| compound | space group | case | method | remark | result |
|---|---|---|---|---|---|
| ordered CaSe0.2S0.8 | C2/m | Ca interstitial (Ca(i)), in the growth that favours it most | r²SCAN with HSE06 band edges | further charges may be stable | formation energy with Fermi level in mid gap 2.04 eV |
| Ba3Y2F12 | P4/mbm | - | an estimate of Ce³⁺'s light (PBEsol ΔSCF and a learned potential's force constants, scaled to measurement) | - | estimated energy of Ce³⁺'s 5d-4f emission 3.99 eV |
| C2/m AlNbO4(001) on R-3m CuInO2(11-20) | - | - | r²SCAN+rVV10 | - | work of separation 0.75 J/m²; shortest distance across 1.88 Å; interface dipole -0.04 eV |
| Nd4MnOSe6 | P63mc | - | r²SCAN | - | field gradient Vzz (Mn) 0.48 ×10²¹ V/m²; field gradient's asymmetry (Mn) 0.00; quadrupole coupling size (Mn) 3.85 MHz; highest NQR line (Mn) 1.15 MHz; field gradient Vzz (O) 1.03 ×10²¹ V/m²; field gradient's asymmetry (O) 0.00 |
| BaAg4Sb2 | R-3m | on the lattice of SrAg4Sb2 | r²SCAN | - | lowest optical phonon at the zone centre (negative if imaginary) 40.15 cm⁻¹ |
| MnRuRh6 | P4/mmm | - | r²SCAN | - | mean Bader charge (Mn) 0.90 e; mean Bader charge (Ru) 0.25 e; mean Bader charge (Rh) -0.19 e |
| Mn7Sb(PO4)12 | P1 | - | r²SCAN+U | - | electrons per atom (filled shells, Mn 3d) 4.7; band centre from the Fermi level (filled shells, Mn 3d) -4.23 eV; electrons per atom (filled shells, Sb 5s) 0.6; band centre from the Fermi level (filled shells, Sb 5s) -10.56 eV; electrons per atom (filled shells, Sb 5p) 1.1; band centre from the Fermi level (filled shells, Sb 5p) -7.17 eV |
| AgTiO2 | C2/m | - | r²SCAN+U | - | volume 13.0 Å³ per atom |
| BaNb6O16 | Amm2 | - | r²SCANh | - | electronic permittivity 5.37; lowest optical vibration at Γ -253 cm⁻¹; highest vibration at Γ, with the longitudinal shift 964 cm⁻¹ |
| CaNbSi2O7 | C2 | - | r²SCAN and HSE06 | - | largest longitudinal e 0.59 C/m²; largest longitudinal d 4.4 pC/N; largest shear d 9.7 pC/N; size of hydrostatic d 1.5 pC/N; largest longitudinal g 43.8 mV m/N; largest thickness coupling k2 1.6 % |
| YPtGa | Pnma | - | r²SCAN | - | highest phonon frequency 215 cm-1; mean phonon frequency 128 cm-1; Debye temperature of the mean phonon frequency 246 K; widest phonon gap 0 cm-1; zero point energy 23.8 meV/atom; isochoric specific heat at 298 K 0.204 J/(g K) |
| SrPdAu2 | R-3m | - | r²SCAN | - | nearest neighbours (Pd–Au) 2.78 Å; nearest neighbours (Sr–Au) 3.25 Å; nearest neighbours (Sr–Pd) 3.25 Å |
| TiZn3Si | P4/nmm | spin-orbit: if heavy | r²SCAN | - | resistivity at 300 K of a square wire 8 nm wide in r2SCAN, with any correction for spin-orbit coupling 41.3 μΩ cm |
| GdFeO3-type barium zirconium sulfide | - | - | r²SCAN+SOC | The undoped crystal's own electrons and holes change the coefficient by 10 μV/K or more up to 10¹⁸ per cm³ at 900 K, and the second set's often at heavier doping and lower temperature too. Those values hang on the gap, and on giving electrons and holes the same relaxation time. r2SCAN usually makes a gap too narrow. HSE06 gives these bands a gap of 1.75 eV | undoped conductivity over relaxation time (900 K) 0.0058 ×10¹⁸ per Ω m s |
| Ti4PdAg | P4/mmm | - | r²SCAN | - | colour CIELAB (L*) 82; colour CIELAB (a*) -2; colour CIELAB (b*) 3; colour CIELAB (C*) 3 |
| YBi3Se6 | P21/m | - | r²SCAN+rVV10 | - | electron density of states mass 0.96 m_e; effective density of conduction states at 300 K 2.3e+19 per cm³; distance to the next conduction band 0.26 eV; hole mass 0.93 m_e; hole density of states mass 1.1 m_e; effective density of valence states at 300 K 2.7e+19 per cm³ |